Fluorine
First electron affinity: 328 kJ/mol

Neon
First electron affinity: no stable anion

Sodium
First electron affinity: 53 kJ/mol

Magnesium
First electron affinity: no stable anion

Aluminum
First electron affinity: 42 kJ/mol

Silicon
First electron affinity: 134 kJ/mol